Calculated properties

Task: estimate the DFT-PBEsol result for BaTiTe3 in P3m1.
Answer: elastic stiffness c33 55.64 GPa, elastic stiffness c44 20.66 GPa, polycrystalline Poisson's ratio ν (Hill average) 0.334, longitudinal sound speed in the polycrystalline material 3.294 km/s, shear sound speed (polycrystalline) 1.645 km/s and Debye temperature from elastic wave velocities 172.4 K

Q: What does DFT-PBEsol give for Ta3ZrC4 in P-6m2?
A: The elastic stiffness c33 is 521.6 GPa, the elastic stiffness c44 is 107.5 GPa, the polycrystalline Poisson's ratio ν (Hill average) is 0.296, the longitudinal sound speed in the polycrystalline material is 6.334 km/s, the shear sound speed (polycrystalline) is 3.411 km/s and the Debye temperature from elastic wave velocities is 505.1 K.

Task: estimate the RPBE result for chalcopyrite CuAlS2 in I-42d.
Answer: elastic stiffness c33 104 GPa, elastic stiffness c44 46.9 GPa and elastic stiffness c66 46.0 GPa

Q: What does DFT-PBEsol give for RhIn2 in I4/mcm?
A: The elastic stiffness c33 is 159.8 GPa, the elastic stiffness c44 is 46.73 GPa, the polycrystalline Poisson's ratio ν (Hill average) is 0.314, the longitudinal sound speed in the polycrystalline material is 3.981 km/s, the shear sound speed (polycrystalline) is 2.073 km/s and the Debye temperature from elastic wave velocities is 256.5 K.

Task: estimate the revPBE+D3 result for Mg10Si3O14(OH)4 in Pnn2.
Answer: elastic stiffness c33 276 GPa, elastic stiffness c44 90.3 GPa and elastic stiffness c66 90.3 GPa

Q: What does hybrid DFT (HSE06) give for Co2IrSi3 in P4/mmm?
A: The elastic stiffness c33 is 536.0 GPa, the elastic stiffness c44 is 57.07 GPa, the polycrystalline Poisson's ratio ν (Hill average) is 0.369, the longitudinal sound speed in the polycrystalline material is 6.133 km/s, the shear sound speed (polycrystalline) is 2.792 km/s and the Debye temperature from elastic wave velocities is 419.2 K.

Task: estimate the DFT-PBEsol result for MgTiN2 in I-42d.
Answer: elastic stiffness c33 183.5 GPa, elastic stiffness c44 86.55 GPa, polycrystalline Poisson's ratio ν (Hill average) 0.323, longitudinal sound speed in the polycrystalline material 8.198 km/s, shear sound speed (polycrystalline) 4.195 km/s and Debye temperature from elastic wave velocities 604.5 K

Task: estimate the DFT-PBEsol result for CuHf2Sb3 in P-4m2.
Answer: elastic stiffness c33 180.7 GPa, elastic stiffness c44 46.33 GPa, polycrystalline Poisson's ratio ν (Hill average) 0.289, longitudinal sound speed in the polycrystalline material 4.143 km/s, shear sound speed (polycrystalline) 2.255 km/s and Debye temperature from elastic wave velocities 271.2 K

Task: estimate the DFT (r2SCAN) result for geikielite (MgTiO3) in R-3.
Answer: elastic stiffness c33 287 GPa, elastic stiffness c44 87.2 GPa and elastic stiffness c66 101 GPa

When PbMoO4 (I41/a) is measured, the C33 is 92 GPa (ultrasound velocities), the C44 is 26.4 GPa (single crystal, 293 K) and the C66 is 33.7 GPa (experiment of Coquin 1971).
Task: estimate the HSEsol result for wulfenite (lead(II) molybdate) in I4_1/a.
Answer: elastic stiffness c33 102 GPa, elastic stiffness c44 27.3 GPa and elastic stiffness c66 41.7 GPa

In the lab, BeO (P63mc) shows a C33 of 494 GPa (bromellite), a C44 of 147.7 GPa (single crystal, 300 K) and a C66 of 152 GPa (single crystal).
Q: What does vdW-DF3-opt2 give for bromellite (beryllia)?
A: The elastic stiffness c33 is 482 GPa, the elastic stiffness c44 is 140 GPa and the elastic stiffness c66 is 160 GPa.

Task: estimate the DFT-PBEsol result for AgCuSb in P4/nmm.
Answer: elastic stiffness c33 161.8 GPa, elastic stiffness c44 14.47 GPa, polycrystalline Poisson's ratio ν (Hill average) 0.392, longitudinal sound speed in the polycrystalline material 3.741 km/s, shear sound speed (polycrystalline) 1.574 km/s and Debye temperature from elastic wave velocities 201.4 K